First-principles data

- MoSiAs [P4/nmm, no. 129]: PET-OMAD-S (machine-learned potential) lowest optical phonon at the zone centre (negative if imaginary) 122.1 cm⁻¹
- AlO(OH) [Pmn21]: optB86b-vdW volume 7 Å³/atom [observed: volume = 7.05 Å³/atom (diffraction)]
- NaV2F6 [P-31m]: r2SCAN+rVV10 density 3.52 g/cm³, cohesive energy 5.01 eV/atom
- CdZn2SeTe2 [I-4m2]: PBE calculated band gap 0.7 eV
- TeO2F2 [R-3c]: r²SCAN volume 12 Å³/atom
- RbHfF₅ [Pnma, no. 62]: r²SCAN volume 18 Å³/atom [observed: RbHfF5 (P21/c): volume = 14.90 Å³/atom (diffraction)]
- Mo2PdB3 [Cmcm]: r²SCAN formation energy -0.3 eV/atom
- La2Bi3Te3I9 [Cm]: HSE06 with spin-orbit coupling spin splitting at the conduction edge in HSE06 152 meV, linear coefficient of the conduction edge's spin splitting in HSE06 1.95 eV Å, share of Rashba's pattern in the conduction edge's spins in HSE06 99 %, share of the conduction edge's spins on one axis in HSE06 51 %, overall share of the conduction edge's spins on one axis in HSE06 51 %, valley splitting of the valence edge in HSE06 0.000 meV